First-principles data

At the r²SCAN, at 300 K with vibrations level, weberite-type calcium pyroantimonate shows a vibrationally corrected r²SCAN volume at 300 K of 12.86 Å³/atom. As measured, Ca2Sb2O7 (Fd-3m) has a volume of 12.27 Å³/atom (diffraction).